Simulation summary

Ga(NH₃)₃F₃ (No. 14) was studied in G₀W₀@r2SCAN, where its calculated Eg,dir − Eg (G0W0, no excitonic effects) equals 0.03 eV.
Si₀.₆₁Sr₀.₃₉OxNy glass (N/(N+O) = 0.14) was studied in r2SCAN+rVV10 (remark: a learned potential made the glass), where its volumetric mass density equals 3.482 g cm⁻³, its elastic modulus equals 81.106 GPa, its mean coordination of the cations equals 5.160, its average bond length equals 2.154 Å and its formation energy relative to the pure elements equals -2.882 eV per atom.
Within r2SCAN, KBiTe₂O₈ (No. 15) is found to have a me* (DOS) of 1.4 mₑ, an effective density of states in the conduction band at room temperature of 4.2e+19 per cm³, an energy separation between the two lowest conduction bands of 0.74 eV, an effective mass of a hole (m*h) of 1.7 mₑ, an effective hole mass for density of states calculations of 1.7 mₑ and an effective density of states at the valence band edge at room temperature of 5.4e+19 per cm³.
Within r2SCAN+U, K₂VH₂F₈ (No. 14) is found to have a distance to the convex hull of 0.0 meV/atom and a ρ_calc of 2.64 g cm⁻³.
MgTiCoIr (No. 216) was studied in r2SCAN, where its D(EF) with spin-orbit interaction equals 0.29 per eV per atom and its atomisation energy per atom including spin-orbit effects equals 4.85 eV per atom.
Cr2Ir (Cmcm) (+3.38% shear strain between [100] and [010]) was studied in HISS (remark: doubtful: the cells may differ in a second way, such as a distortion that only some of them made, so their differences needn't come from the stated change), where its DOS within ~0.2 eV of EF equals 0.437 states/eV per atom, its strain energy equals 2.515 meV/atom and its shear stress σs equals 5.035 GPa.
Within r2SCAN, Sc5HfZr2 (Pbam) is found to have an average volume per atom of 23.9 Å^3/atom.
Within r2SCAN, Ti2CuGa (P4/mmm) is found to have an unscreened Drude ħω_p of 4.35 eV, a smallest principal Drude plasma energy ħω_p of 3.10 eV, a lowest bulk plasmon energy of 15.08 eV, a solar absorptance at zero transmittance of 44 %, a T_lum (film thickness 10 nm) of 27 % and a spectral width of the indefinite-permittivity range of 0.00 eV.
W₇Mo₅ (No. 12) was studied in r2SCAN, where its 44 component of the elastic stiffness tensor in Voigt notation equals 132 GPa, its 55 component of the elastic stiffness tensor in Voigt notation equals 173 GPa, its 66 component of the elastic stiffness tensor in Voigt notation equals 130 GPa, its 15 component of the elastic stiffness tensor in Voigt notation equals -0.4 GPa, its 25 component of the elastic stiffness tensor in Voigt notation equals 0.8 GPa and its 35 component of the elastic stiffness tensor in Voigt notation equals -0.1 GPa.
Within r2SCAN+U, K₂Co(SeO₄)₂·2H₂O (No. 2) is found to have a cv at 298 K of 0.684 J/(g K).
V₂Rh₃ (No. 71) (at 16 GPa) was studied in PBEsol, where its DOS within ~0.2 eV of EF equals 1.014 states/eV per atom.
Within GW (G₀W₀@r2SCAN), delafossite CuGaO2 (R-3m) is found to have a quasiparticle renormalization factor Z at the VBM of 0.69 and a QP weight at the CBM of 0.76.
Mg4Pt2Ag (R-3m) was studied in PET-MAD-S 1.6 (machine-learned potential) (remark: without LO-TO splitting), where its highest-frequency Γ mode without LO–TO splitting equals 300 cm⁻¹.
Within r2SCAN, RbPuOsO₆ (No. 74) is found to have a calculated band gap with SOC of 0.00 eV.
Holes in Ca₂InN (No. 63) was studied in r2SCAN + spin-orbit coupling (remark: The undoped crystal's own electrons and holes change the coefficient by 10 μV/K or more up to 10²¹ per cm³ at 300 K, up to 10²¹ at 600 K and up to 10²¹ at 900 K, and the second set's often at heavier doping and lower temperature too. Those values hang on the overlap, and on giving electrons and holes the same relaxation time. r2SCAN can close a real gap. HSE06 gives these bands no gap), where its 600 K Seebeck coefficient when doped to 1e+18 carriers per cubic centimeter equals 14 μV/K, its 600 K Seebeck coefficient when doped to 1e+19 carriers per cubic centimeter equals 14 μV/K, its 600 K Seebeck coefficient when doped to 1e+20 carriers per cubic centimeter equals 14 μV/K and its 600 K Seebeck coefficient when doped to 1e+21 carriers per cubic centimeter equals 10 μV/K.
La₂MgCoO₆ (No. 148) was studied in HSE06, where its calculated smallest direct band-gap energy Eg,dir equals 2.85 eV.
A substitutional Ti impurity at the W site in 2H-WS₂ was studied in r2SCAN+rVV10 with HSE06 band edges, where its N_unpaired (q = 0) equals 0.00, its N_unpaired (q = -1) equals 1 and its N_unpaired (q = -2) equals 0.00.
Within r2SCAN, C₃₆H₃₆N₂O₃Zn (No. 5) is found to have a r2SCAN band gap without spin-orbit coupling of 2.03 eV.
In₃Ag₂Co₂Sb₃ (No. 156) (-3.6% uniaxial strain along [1-100], other dimensions held) was studied in rVV10, where its DOS within ~0.2 eV of EF equals 0.526 states/eV per atom.
Within band alignment in G0W0 (on r2SCAN's bands), the (0001) surface of AlGeO₃ (No. 162) is found to have a surface ionisation potential of the most stable crystal face from one-shot GW of 8.03 eV and a surface one-shot GW electron affinity at the most stable facet of 1.69 eV.
Fd-3m Ti2C(100) on Fm-3m KCl(100) was studied in r2SCAN+rVV10 with HSE06 band edges (remark: this method failed a lab check: a barrier's change between two metals on one substrate), where its barrier height ΦBn equals 1.28 eV and its barrier height ΦBp equals 5.31 eV.
Fm-3m Co2MnSn(100) on P4/nmm ThOSe(001) was studied in r2SCAN+rVV10, where its shortest film–substrate distance equals 2.34 Å and its dipole potential step across the interface equals -0.62 eV.
Ca₂Ir₃PdSi₄ (No. 115) was studied in r2SCAN, where its spectral width of the indefinite-permittivity range equals 0.00 eV and its ⟨ε2^inter⟩ (800–2500 nm) equals 49.
In the lab, RuGe (P213) shows a band gap of 0.15 eV (B20 cubic, ceramic, electrical resistivity). Within GW (G₀W₀@HSE06), B20 RuGe (No. 198) is found to have a calculated smallest direct band-gap energy Eg,dir of 0.57 eV, a quasiparticle renormalization factor Z at the VBM of 0.77 and a QP weight at the CBM of 0.75.
CdGa₄Sb₄Se (No. 160) was studied in HSE06, where its calculated smallest direct band-gap energy Eg,dir equals 0.80 eV, its calculated band gap with SOC equals 0.56 eV and its calculated minimum direct band gap with spin-orbit coupling equals 0.56 eV.
La₃Pd₄Se (No. 123) was studied in r2SCAN, where its incompressibility equals 79 GPa.
InI (No. 63) (on the r2SCAN+rVV10 structure) was studied in HISS, where its calculated electronic band gap equals 1.53 eV.
ScRuPtIn (F-43m) was studied in r2SCAN, where its nearest-neighbour Ru–In distance equals 2.79 Å, its nearest-neighbour Sc–Pt distance equals 2.79 Å and its nearest-neighbour Sc–Ru distance equals 2.79 Å.
LaAu₃(CN)₆·3H₂O (No. 193) was studied in HSE06, where its calculated electronic band gap equals 2.34 eV.
Within r2SCAN and r2SCAN+rVV10, Ba₃PtSe₂ (No. 71) is found to have a frequency of the highest polar LO mode of 166 cm⁻¹.
kagome Fe₃Sn₂ (double counting: fixed, bands: r2scan, kelvin: 300) was studied in r2SCAN+DMFT at 300 K with a fixed double counting, where its magnetic-ion character at the poorer band edge in DMFT, set to 0 if gapless or if a wide band determines the gap equals 0.00 %.
CN (No. 194) was studied in r2SCAN, where its ρ_calc equals 1.85 g cm⁻³, its energy relative to competing phases equals 312 meV/atom and its energy of cohesion equals 5.90 eV per atom.